Formula & Space group & experimental value & Functional & Remark & Ratio of bulk modulus to shear modulus & P-wave velocity V$_{P}$ [km s⁻¹] & Sound velocity v$_{T}$ (shear mode) [km s⁻¹] & Mean acoustic wave velocity [km s⁻¹] & Debye temperature T$_{D}$ [K] & κ$_{ph}$,min [W/(m K)] \\
\hline
BaCu$_{2}$(AsO$_{4}$)$_{2}$ & P-1 & - & r2SCAN & - & 1.90 & 4.34 & 2.41 & 2.69 & 326 & 0.85 \\
In$_{2}$HfO$_{5}$ & Pnma & - & r2SCAN & - & 2.53 & 5.57 & 2.83 & 3.17 & 404 & 1.1 \\
CaY2 & I4/mmm & - & r2SCAN & metallic, and in good metals electrons carry most of the heat & 1.97 & 3.86 & 2.12 & 2.36 & 213 & 0.41 \\
AlPSe$_{4}$ & P-42c & - & r2SCAN+rVV10 & - & 2.00 & 2.93 & 1.60 & 1.79 & 176 & 0.37 \\
YMg3Ni & P21/m & - & r2SCAN & metallic, and in good metals electrons carry most of the heat & 2.50 & 4.83 & 2.47 & 2.76 & 297 & 0.71 \\
CoAu$_{5}$ & P4/mmm & - & r2SCAN & metallic, and in good metals electrons carry most of the heat & 6.40 & 3.25 & 1.17 & 1.33 & 155 & 0.48 \\
YB & Pnma & - & r2SCAN & metallic, and in good metals electrons carry most of the heat & 1.64 & 5.82 & 3.38 & 3.75 & 424 & 1.0 \\
SrLaC$_{4}$ & C2/m & - & r2SCAN & metallic, and in good metals electrons carry most of the heat & 2.14 & 5.27 & 2.83 & 3.16 & 359 & 0.89 \\
Ge$_{2}$SiSe$_{4}$ & P2$_{1}$/c & - & r2SCAN+rVV10 & - & 1.63 & 2.80 & 1.63 & 1.80 & 182 & 0.39 \\
GaRh$_{2}$Se$_{4}$ & Fd-3m & - & r2SCAN & metallic, and in good metals electrons carry most of the heat & 2.90 & 4.18 & 2.03 & 2.28 & 245 & 0.60 \\
beta-manganese sulfide & - & MnS (NaCl type, Fm-3m): Debye temperature = 299 K (298 K, diffraction, X-ray Debye-Waller factors) & r2SCAN & - & 3.31 & 4.97 & 2.31 & 2.60 & 279 & 0.70 \\
Ba$_{2}$Pd$_{3}$AuGa$_{4}$ & P-4m2 & - & r2SCAN & metallic, and in good metals electrons carry most of the heat & 5.14 & 3.37 & 1.32 & 1.50 & 160 & 0.43 \\
C$_{4}$H$_{8}$Br$_{4}$O$_{2}$Sn & Pbcn & - & r2SCAN+rVV10 & - & 2.13 & 2.81 & 1.51 & 1.69 & 207 & 0.55 \\
CrN$_{2}$ (chromium dinitride) & P6$_{3}$/mmc & - & r2SCAN & - & 1.38 & 10.9 & 6.63 & 7.32 & 1100 & 3.4 \\
BaRhZn$_{2}$In & P4/mmm & - & r2SCAN & metallic, and in good metals electrons carry most of the heat & 2.37 & 3.96 & 2.06 & 2.31 & 236 & 0.53 \\
AgGe$_{2}$BO$_{6}$ & C2/c & - & r2SCAN & - & 2.02 & 5.12 & 2.80 & 3.12 & 399 & 1.1 \\
CaCuAg$_{2}$Al$_{2}$ & Cmmm & - & r2SCAN & metallic, and in good metals electrons carry most of the heat & 1.82 & 5.08 & 2.86 & 3.18 & 358 & 0.86 \\
Zn$_{3}$Ni$_{2}$Mn$_{4}$O$_{12}$ & C2/c & - & r2SCAN+U & - & 2.61 & 7.06 & 3.56 & 3.99 & 545 & 1.7 \\
Ta4GaAl & P4/mcc & - & r2SCAN & metallic, and in good metals electrons carry most of the heat & 1.59 & 5.19 & 3.04 & 3.37 & 391 & 0.95 \\
La2Co4Ge3P & P4mm & - & r2SCAN & metallic, and in good metals electrons carry most of the heat & 1.71 & 5.09 & 2.92 & 3.24 & 377 & 0.93 \\
SiO$_{2}$ (silica) & I-42d & SiO2 (C2/c): mean speed of sound = 5.042 km/s (measured elastic constants); SiO2 (amorphous): transverse speed of sound = 3764 m/s (293 K), Debye temperature = 495 K (from elastic constants); SiO2 (amorphous, fused quartz): longitudinal speed of sound = 5968 m/s & r2SCAN & - & 0.80 & 5.54 & 3.79 & 4.13 & 499 & 1.2 \\
Ti$_{2}$Te$_{3}$S & Pm & - & r2SCAN+rVV10 & metallic, and in good metals electrons carry most of the heat & 1.51 & 3.16 & 1.87 & 2.07 & 209 & 0.44 \\
GdRuB$_{2}$ & Pnma & - & r2SCAN & metallic, and in good metals electrons carry most of the heat & 1.65 & 5.99 & 3.46 & 3.85 & 492 & 1.3 \\
Sc$_{3}$Fe$_{2}$Ge$_{4}$ & P-1 & - & r2SCAN & metallic, and in good metals electrons carry most of the heat & 1.70 & 5.53 & 3.18 & 3.53 & 407 & 0.99 \\
Mg2VSbO6 & R3 & - & r2SCAN & - & 2.10 & 7.79 & 4.21 & 4.69 & 637 & 1.9 \\
Rb2NpCl6 & Fm-3m & - & r2SCAN+rVV10 & - & 2.10 & 2.69 & 1.45 & 1.62 & 155 & 0.32 \\
CaMg3Si4O12 & C2 & - & r2SCAN & - & 1.57 & 7.74 & 4.54 & 5.04 & 678 & 1.9 \\
ZnInON & Pca2$_{1}$ & - & r2SCAN & - & 2.91 & 5.60 & 2.72 & 3.06 & 381 & 1.1 \\
Zr$_{2}$Ir$_{2}$In & P4/mbm & - & r2SCAN & metallic, and in good metals electrons carry most of the heat & 2.78 & 4.57 & 2.25 & 2.53 & 282 & 0.71 \\
ScZr$_{2}$FeCu$_{2}$Al$_{3}$ & Amm2 & - & r2SCAN & metallic, and in good metals electrons carry most of the heat & 2.05 & 5.93 & 3.23 & 3.60 & 421 & 1.1 \\
Np(SeO$_{3}$)$_{2}$ (neptunium(IV) selenite) & P2$_{1}$/c & - & r2SCAN & - & 1.69 & 3.74 & 2.15 & 2.39 & 290 & 0.74 \\
Ba$_{2}$PtH$_{6}$ & Cmce & - & r2SCAN & - & 1.77 & 3.36 & 1.90 & 2.12 & 259 & 0.67 \\